DFT results

compound, space group, theory, remark, result, measured
CsNdP4O12, P2_1/c, r2SCAN, 4f levels left out, calculated Eg (direct) 6.40 eV, -
Lu11Y5O24, P1, r2SCAN, -, calculated Eg (direct) 4.21 eV, -
La2NI3, C2/m, HSE06, -, calculated Eg (direct) 2.40 eV; calculated Eg^SOC 2.10 eV; calculated smallest same-k valence-to-conduction gap with SOC 2.15 eV, -
SrCaZnP2, Cmc2_1, r2SCAN, -, calculated Eg (direct) 1.47 eV, -
Na2LiAsSe4, I-4, HSE06, -, calculated Eg (direct) 1.80 eV; calculated Eg^SOC 1.76 eV, -
Ba2CuSn2F14, C2/c, HSE06, -, calculated Eg (direct) 5.27 eV; calculated Eg^SOC 5.25 eV, -
RbCuRu2O8, R-3, HSE06, -, calculated Eg (direct) 0.43 eV, -
SnS, Fddd, HSE06, -, calculated Eg (direct) 0.62 eV; calculated Eg^SOC 0.46 eV; calculated smallest same-k valence-to-conduction gap with SOC 0.60 eV, "SnS (Pnma): smallest direct gap 1.23 eV (20 K, photoreflectance); SnS (alpha-SnS, orthorhombic Pnma): band gap 1.05 eV"
TeSe2, P-3m1, HSE06+D3, -, calculated Eg (direct) 0.06 eV; volumetric mass density 6.25 g/cm³; formation energy ΔEcp relative to the most competing phases 42 meV atom⁻¹, -
ZnMnSi2O6, C2/c, HSE06, -, calculated Eg (direct) 4.00 eV, -
LiSmEuS3, C2/m, HSE06, 4f levels left out, calculated Eg (direct) 0.79 eV, -
KTlWS4, P2_1/m, HSE06, -, calculated Eg (direct) 2.86 eV; calculated Eg^SOC 2.60 eV; calculated smallest same-k valence-to-conduction gap with SOC 2.81 eV, -
BaCu2TiS4, P2_1/c, HSE06, -, calculated Eg (direct) 2.45 eV; calculated Eg^SOC 2.43 eV, -
Mn5O8, P63mc, r²SCAN+U, -, calculated Eg (direct) 0.28 eV, -
CuBe3GaO5, P3m1, HSE06, -, calculated Eg (direct) 3.67 eV, -
CdMoF6, R-3, HSE06, -, calculated Eg (direct) 2.30 eV, -
Mg2HgTe3, Cc, HSE06, -, calculated Eg (direct) 2.07 eV; calculated Eg^SOC 1.79 eV; calculated smallest same-k valence-to-conduction gap with SOC 1.79 eV, -
RbAsSeO6, P312, HSE06, -, calculated Eg (direct) 5.01 eV; calculated Eg^SOC 4.80 eV, -
Sr2Ag2BiSb, P-6m2, HSE06, -, calculated Eg (direct) 0.21 eV; calculated Eg^SOC 0.00 eV, -
BiCuO2, P21/m, HSE06+D3, -, calculated Eg (direct) 2.39 eV; calculated Eg^SOC 1.84 eV; volumetric mass density 8.13 g/cm³; formation energy ΔEcp relative to the most competing phases 84 meV atom⁻¹, -
ramsayite (Na2Ti2Si2O9), -, HSE06, -, calculated Eg (direct) 5.16 eV; calculated Eg^SOC 5.09 eV, -
K3OsH7, Fmm2, HSE06, -, calculated Eg (direct) 4.06 eV; calculated Eg^SOC 3.89 eV; calculated smallest same-k valence-to-conduction gap with SOC 3.89 eV, -
BaS3O9, P2_1, HSE06, -, calculated Eg (direct) 4.80 eV; calculated Eg^SOC 4.77 eV, -
Ag2Zr(BO3)2, C2/m, HSE06, -, calculated Eg (direct) 3.16 eV; calculated Eg^SOC 2.93 eV, -